First-principles data

1. monoclinic CoCrP3PdSr (Pc, no. 7): r²SCAN formation enthalpy -0.72 eV per atom
2. Cs2PuCl6 (P-3m1): r2SCAN+rVV10 formation enthalpy -2.35 eV per atom; vs measured: formation enthalpy -1950 kJ/mol, or -2.25 eV/atom (298 K, solution calorimetry in aqueous acid)